Computed values

1. Hf3TaMn3Fe5 [#156]: DFT (r2SCAN) E_hull 61 meV/atom, cohesive energy 5.15 eV atom⁻¹, electronic density of states at the Fermi level N(EF) 0.50 per eV per atom, bare Sommerfeld coefficient 14.2 mJ/(mol K²), crystallographic density Dx 11.14 g/cm³, heat of formation with spin-orbit effects included -0.149 eV atom⁻¹
2. Zr6AlS2 [Pnnm]: DFT (r2SCAN) E_hull 0.0 meV/atom, cohesive energy 5.83 eV atom⁻¹, electronic density of states at the Fermi level N(EF) 0.55 per eV per atom, bare Sommerfeld coefficient 11.61 mJ/(mol K²), crystallographic density Dx 5.98 g/cm³
3. Mg3IrPd2Ga3 [#189]: DFT (r2SCAN) E_hull 46 meV/atom, cohesive energy 3.78 eV atom⁻¹, electronic density of states at the Fermi level N(EF) 0.31 per eV per atom, bare Sommerfeld coefficient 6.66 mJ/(mol K²), crystallographic density Dx 7.90 g/cm³, heat of formation with spin-orbit effects included -0.550 eV atom⁻¹
4. Sr2AlSn2 [#72]: DFT (r2SCAN) E_hull 84 meV/atom, cohesive energy 3.29 eV atom⁻¹, electronic density of states at the Fermi level N(EF) 0.61 per eV per atom, bare Sommerfeld coefficient 7.25 mJ/(mol K²), crystallographic density Dx 4.38 g/cm³, heat of formation with spin-orbit effects included -0.557 eV atom⁻¹
5. TaIr5Al4 [#123]: DFT (r2SCAN) E_hull 0.0 meV/atom, cohesive energy 6.79 eV atom⁻¹, electronic density of states at the Fermi level N(EF) 0.17 per eV per atom, bare Sommerfeld coefficient 4.1 mJ/(mol K²), crystallographic density Dx 14.97 g/cm³, heat of formation with spin-orbit effects included -0.971 eV atom⁻¹
6. Y7Pt3 [#186]: DFT (r2SCAN) E_hull 15 meV/atom, cohesive energy 5.47 eV atom⁻¹, electronic density of states at the Fermi level N(EF) 1.13 per eV per atom, bare Sommerfeld coefficient 26.6 mJ/(mol K²), crystallographic density Dx 7.44 g/cm³, heat of formation with spin-orbit effects included -0.879 eV atom⁻¹
7. Mn2Pd3Au4 [#12]: DFT (r2SCAN) E_hull 29 meV/atom, cohesive energy 3.93 eV atom⁻¹, electronic density of states at the Fermi level N(EF) 0.30 per eV per atom, bare Sommerfeld coefficient 6.39 mJ/(mol K²), crystallographic density Dx 13.99 g/cm³, heat of formation with spin-orbit effects included -0.335 eV atom⁻¹
8. Mg4Co2In5 [#10]: DFT (r2SCAN) E_hull 98 meV/atom, cohesive energy 2.58 eV atom⁻¹, electronic density of states at the Fermi level N(EF) 0.41 per eV per atom, bare Sommerfeld coefficient 10.6 mJ/(mol K²), crystallographic density Dx 5.88 g/cm³
9. RuRhPt2 [#8]: DFT (r2SCAN) E_hull 28 meV/atom, cohesive energy 5.78 eV atom⁻¹, electronic density of states at the Fermi level N(EF) 1.03 per eV per atom, bare Sommerfeld coefficient 9.72 mJ/(mol K²), crystallographic density Dx 17.1 g/cm³, heat of formation with spin-orbit effects included -0.009 eV atom⁻¹
10. B2 ScIr [#221]: DFT (r2SCAN) E_hull 0.0 meV/atom, cohesive energy 6.70 eV atom⁻¹, electronic density of states at the Fermi level N(EF) 0.19 per eV per atom, bare Sommerfeld coefficient 0.88 mJ/(mol K²), crystallographic density Dx 11.88 g/cm³, heat of formation with spin-orbit effects included -1.103 eV atom⁻¹ [observed: formation enthalpy = -180 kJ/mol (by direct synthesis calorimetry)]
11. FeCo2Rh9 [#123]: DFT (r2SCAN) E_hull 32 meV/atom, cohesive energy 5.28 eV atom⁻¹, electronic density of states at the Fermi level N(EF) 0.85 per eV per atom, bare Sommerfeld coefficient 24.1 mJ/(mol K²), crystallographic density Dx 11.39 g/cm³
12. HfZr2Ag [#123]: DFT (r2SCAN) E_hull 14 meV/atom, cohesive energy 5.22 eV atom⁻¹, electronic density of states at the Fermi level N(EF) 0.70 per eV per atom, bare Sommerfeld coefficient 6.60 mJ/(mol K²), crystallographic density Dx 9.10 g/cm³, heat of formation with spin-orbit effects included -0.073 eV atom⁻¹